Computed values

compound & space group & case & experimental value & functional & remark & result \\
\hline
BaGa2AlGe & Imm2 & - & - & DFT (r2SCAN) & - & mean Ba Bader volume 26.2 Å^3; mean Ga Bader volume 22.3 Å^3; mean Al Bader volume 14.8 Å^3; mean Ge Bader volume 28.2 Å^3 \\
tetragonal Mn3Sr2Sb2O2 & I4/mmm, #139 & - & - & DFT (r2SCAN) & - & electronic density of states at the Fermi level N(E_F) 0.23 per eV per atom \\
trigonal ordered Mg0.75Cd0.25Po & P-3m1, #164 & - & - & r2SCAN+rVV10 & - & shear modulus μ 15 GPa; modulus of elasticity in tension 42 GPa \\
monoclinic Au4In3Sn3 intermetallic & Cm, #8 & - & - & DFT (r2SCAN) & - & σ_abs/V for a small spherical nanoparticle in water at λ = 400–700 nm 10 μm²/μm³; σ_abs/V for a small spherical nanoparticle in water at λ = 700–1350 nm 2.5 μm²/μm³ \\
orthorhombic AuLaBaTeS2 & Cmcm, #63 & - & - & r2SCAN+rVV10 & - & sulfur 3p band centre (filled states only, valence band top at zero) -2.67 eV \\
La6IrPt5 & C2/m & - & - & DFT (r2SCAN) & - & ρλ product along the least favorable axis 17.8 ×10⁻¹⁶ Ω m² \\
tetragonal Tl2TeCl4Br2 & I4/mmm, #139 & - & - & DFT-PBEsol & - & formation enthalpy -0.8 eV atom⁻¹ \\
triclinic Fe5Co2 intermetallic & P-1, #2 & - & - & DFT (r2SCAN) & - & relative change in magnetic moment per unit volumetric strain, (dM/M)/(dV/V) 0.45; bulk modulus of elasticity 195 GPa \\
monoclinic Hf3Pd4As4 (hafnium palladium arsenide) & Pm, #6 & CB electrons & - & r2SCAN with spin–orbit coupling & The undoped crystal's own electrons and holes change the coefficient by 10 μV/K or more up to 10²⁰ per cm³ at 300 K, up to 10²¹ at 600 K and up to 10²¹ at 900 K, and the second set's often at heavier doping and lower temperature too. Those values, of which some even have their sign reversed, hang on the overlap, and on giving electrons and holes the same relaxation time. r2SCAN can close a real gap. HSE06 gives these bands no gap & thermoelectric power at 900 K and a carrier density of 1e+18 cm⁻³ 8 μV/K; thermoelectric power at 900 K and a carrier density of 1e+19 cm⁻³ 7 μV/K; thermoelectric power at 900 K and a carrier density of 1e+20 cm⁻³ -1 μV/K; thermoelectric power at 900 K and a carrier density of 1e+21 cm⁻³ -46 μV/K \\
cubic ordered AlSb0.25As0.75 & P-43m, #215 & - & - & DFT (r2SCAN) & - & Fröhlich polaron binding energy E_p (hole) 11 meV; Fröhlich binding energy for electrons 7 meV \\
tetragonal AuGaTe2 (gold gallium telluride) & I-42d, #122 & - & - & PET-MAD-S 1.6 (machine-learned potential) & - & volume per atom 30 Å^3/atom \\
RbAg2ZnF5 & Immm & - & - & DFT (r2SCAN) & - & electric field gradient V_zz at Zn -0.94 ×10²¹ V/m²; zinc electric field gradient (EFG) asymmetry parameter 0.21; Zn quadrupolar coupling constant C_Q (absolute value) 2.77 MHz; frequency of the uppermost Zn NQR line 0.822 MHz \\
P4/mmm CoPt(101) on P63/mmc SrAgP(10-10) & - & - & - & r2SCAN+rVV10 & - & shortest film–substrate distance 2.29 Å; interfacial dipole energy 1.46 eV \\
type-I clathrate Au3Ba4Ge20 & - & - & a = 10.799 Å (diffraction) & DFT (LDA) & - & lattice parameter a 10.671 Å \\
rhombohedral ordered BaTe0.25Se0.75 & R-3m, #166 & - & - & DFT (r2SCAN) & - & density 4.935 g/cm³; average nearest-neighbor distance 3.358 Å; lattice parameter a 4.769 Å; unit-cell parameter c 46.83 Å; average nearest-neighbor distance at the 6-coordinate Te site 3.479 Å \\
Sc8CoPt2 & C2/m & - & - & DFT (r2SCAN) & - & first-neighbor distance r(Sc–Pt) 2.65 Å; first-neighbor distance r(Sc–Co) 2.69 Å \\
La3Ru2Sn3 & C2/m & - & - & DFT (r2SCAN) & - & elastic stiffness C44 33.9 GPa; elastic stiffness C55 16.4 GPa; elastic stiffness C66 47.9 GPa; elastic stiffness C15 8.0 GPa; elastic stiffness C25 -1.5 GPa; elastic stiffness C35 -1.0 GPa \\
orthorhombic Sc3Pt5 intermetallic & Cmmm, #65 & - & - & DFT (r2SCAN) & - & shear modulus μ 43.5 GPa; modulus of elasticity in tension 120 GPa; Poisson ratio 0.38; density 13.8 g/cm³; bulk modulus of elasticity 169 GPa; A_U 1.8 \\
tetragonal SbBO4 & I4_1/amd, #141 & T/K = 300 & - & DFT (r2SCAN) & - & lattice contribution to the thermal conductivity parallel to a 22 W/(m K); lattice thermal conductivity κ_l in the b direction 22 W/(m K); phonon thermal conductivity parallel to c 28 W/(m K) \\
orthorhombic Hf3Ti2Al intermetallic & Cmmm, #65 & - & - & DFT (r2SCAN) & - & plasma energy 2.41 eV; root mean square (RMS) electron velocity on the Fermi surface 2.37 ×10⁵ m/s; electrical resistivity times electron MFP 21.6 ×10⁻¹⁶ Ω m²; minimum plasma energy ħω_p 1.81 eV; maximum plasma energy ħω_p 2.83 eV; ρλ product along the best axis 15.1 ×10⁻¹⁶ Ω m² \\
hexagonal SrPt5 intermetallic & P6/mmm, #191 & - & - & HSEsol & - & lowest optical-branch frequency at the BZ center (negative for an imaginary mode) 64.19 cm-1 \\
tetragonal PaCs2OI5 & I4mm, #107 & - & - & r2SCAN+rVV10 & - & volume per atom 44 Å^3/atom \\
ferroelectric orthorhombic hafnium oxide & - & copper interstitial, in the growth regime where the defect forms most readily & - & r2SCAN with HSE06 band edges & further charges may be stable & formation energy for E_F in the middle of the band gap 3.63 eV \\
trigonal YInMo2O8 (yttrium indium molybdenum oxide) & P-3m1, #164 & - & - & r2SCAN+U & - & mean Y Bader volume 12.7 Å^3; mean In Bader volume 27.6 Å^3; mean Mo Bader volume 11.3 Å^3; mean O Bader volume 19.3 Å^3 \\
InAsTe3 & P21/m & (001) surface & - & r2SCAN+rVV10 & - & surface energy σ 0.2 J m⁻² \\
CsFeGaF6 & Imma & - & - & r2SCAN+U & - & CBM effective mass 0.53 m₀ \\
Cr3Si-type V3As & - & (111) face & - & DFT (r2SCAN) & - & work function Φ 3.9 eV \\
Cl & Cmce & at 3 GPa & Cl (Cmce) at ambient pressure: highest zone-centre phonon 539 cm⁻¹ (Raman spectroscopy) & rev-vdW-DF2 & without LO-TO splitting & ω_max(Γ) 444 cm-1 \\
monoclinic RbTlS5 (rubidium thallium sulfide) & Cm, #8 & - & - & r2SCAN+rVV10 & - & formation enthalpy -0.5 eV atom⁻¹ \\
Zr4NbGa3 & I4/mcm & - & - & DFT (r2SCAN) & - & Ga 4p orbital occupancy per atom 2.4; barycentre of the filled part of the Ga 4p band referenced to the Fermi energy -2.13 eV \\
Mg4Se3S & Pmn21 & (110) surface, ending in MgS over MgSe, from the bulk band edges & - & r2SCAN+rVV10 & - & E_vac − E_VBM 6.5 eV \\
hexagonal MgSHI & P6_3mc, #186 & - & - & DFT (r2SCAN) & - & shear modulus μ 9 GPa; modulus of elasticity in tension 24 GPa \\